First-principles data

monoclinic C5H6N4O in P2_1, monoclinic
functional: r2SCAN+rVV10
E_f: -0.07 eV/atom

orthorhombic Y2TiO5 in Pnma, orthorhombic, Cl-for-O substitution, site 4c at 0.49 0.25 0.11
functional: r2SCAN with HSE06 band edges
remark: further charges may be stable
ZPL for capture of a valence-band hole (initial charge state 0): 4.30 eV
relaxation energy E_rel (hole capture, initial charge 0): 0.94 eV
average vibrational quantum for hole capture by a center of charge 0: 78 meV
Huang–Rhys factor S (lower bound, hole capture, q = 0): 12.1
classical barrier for nonradiative hole capture in charge state 0: 3.01 eV
photoluminescence peak energy for radiative recombination of a valence-band hole with the defect in charge state 0: 3.36 eV

cubic SrThF6 in Fm-3m, cubic
functional: r2SCAN shifted to the HSE06 gap + SOC
energy at which direct absorption first reaches 10 per micrometre: 9.70 eV
α at 589 nm (direct transitions only): 0.00 per μm
ideal solar conversion efficiency of a 0.5 micron thick PV cell without phonon-assisted absorption: 0.0 %

monoclinic SrPt2SnSb in P2_1/m, monoclinic
functional: r2SCAN
product of resistivity and electron mean free path along the least favourable axis: 25.8 ×10⁻¹⁶ Ω m²

LiBaAl3N4 in P-1
functional: an estimate of Ce³⁺'s light (PBEsol ΔSCF and a learned potential's force constants)
predicted Stokes shift ΔS of the Ce³⁺ activator: 0.10 eV
estimated FWHM of each of the two Ce³⁺ emission bands at 300 K: 136 meV

CdGaSbS in R3m
functional: r2SCAN
average volume per atom: 27.2 Å³/atom

ZrV3Rh6 in P21/m
functional: r2SCAN
E_f: -0.52 eV/atom

monoclinic Ca2InRhO6 in P2_1/c, monoclinic
functional: r2SCAN
energy separation to the next valence band of the same spin: 0.03 eV

LiCaAs in Pnma, at 300 K
functional: r2SCAN
median free path of the heat carriers: 24 nm
median phonon group velocity (heat-carrying modes): 2.8 km s⁻¹
median heat-carrier lifetime: 9.0 ps

Ag(100) deposited on MgGeP2(001)
functional: r2SCAN+rVV10
shortest nearest-neighbor distance across the interface: 2.51 Å

orthorhombic Ru4Co2PtNi in Amm2, orthorhombic
functional: HSE06
remark: doubtful: the cell isn't fully relaxed
E_f: 0.05 eV/atom

Pm-3m ScPt3(111) on I4/mcm Hf2Ge(112)
functional: r2SCAN+rVV10
work of separation: 4.09 J/m²
shortest nearest-neighbor distance across the interface: 2.50 Å
contact potential difference (CPD): 1.31 eV

MgSc3Mn2 in P4/mmm, on the lattice of MgSc3Ru2
functional: PBEsol
softest optical mode frequency at q = 0 (negative if unstable): 98.20 cm-1

tetragonal scheelite bismuth vanadate, Bi diffusion via vacancies, ion charge: 3, path: the easiest
functional: HSE06 on a learned potential's paths
E_m: 2.46 eV

cubic Ca3PbTe4 in Pm-3m, cubic
functional: HSE06
calculated min. direct gap: 1.62 eV

Pb2SnCdSe4 in Pm
functional: PBEsol
average electron effective mass: 0.41 m_0